DFT results

Within HSE, Ca2TiO4 (P21/c) is found to have a calculated least direct gap of 6.02 eV and a calculated band gap with spin-orbit coupling of 5.96 eV.
Cu4KAsS4 (P2_1, #4) was studied in MS2, where its calculated least direct gap equals 1.35 eV.
VCs2TeSe2 (C2/m, #12) was studied in r2SCAN+rVV10, where its calculated least direct gap equals 0.81 eV and its calculated band gap with spin-orbit coupling equals 0.80 eV.
Zn3Se2S (Cc, #9) was studied in HSE, where its calculated least direct gap equals 2.68 eV and its calculated band gap with spin-orbit coupling equals 2.58 eV.
Within HSE, CaGaSb (Pnma) is found to have a calculated least direct gap of 0.80 eV, a calculated band gap with spin-orbit coupling of 0.40 eV and a calculated least direct gap with spin-orbit coupling of 0.78 eV.
Within r2SCAN+rVV10, HgCs2Se2 (Pbam, #55) is found to have a calculated least direct gap of 2.29 eV and a calculated band gap with spin-orbit coupling of 2.18 eV. When it is measured, the band gap is 2.9 eV (powder, diffuse reflectance) and the optical gap is 3.0 eV (at an unstated temperature, by diffuse reflectance, on a powder).
Within r²SCAN, PbKHF6 (P1, #1) is found to have a calculated least direct gap of 3.94 eV and a calculated band gap with spin-orbit coupling of 3.90 eV.
C13H14AgClN2O4S2 (P-1) was studied in HSE, where its calculated least direct gap equals 3.64 eV and its calculated band gap with spin-orbit coupling equals 3.59 eV.
LiGeBO4 (I-4, #82) was studied in HSE, where its calculated least direct gap equals 7.05 eV and its calculated band gap with spin-orbit coupling equals 6.79 eV.
Ba4AsBr5 (Immm, #71) was studied in r²SCAN, where its calculated least direct gap equals 1.91 eV.
Within HSE, ScBaCsBr6 (P-31c, #163) is found to have a calculated least direct gap of 4.93 eV and a calculated band gap with spin-orbit coupling of 4.83 eV.
α-B2O3 (P3_121, #152) was studied in GW (G₀W₀@r2SCAN), where its calculated least direct gap equals 10.55 eV, its quasiparticle weight at valence top equals 0.81 and its quasiparticle weight at conduction bottom equals 0.85.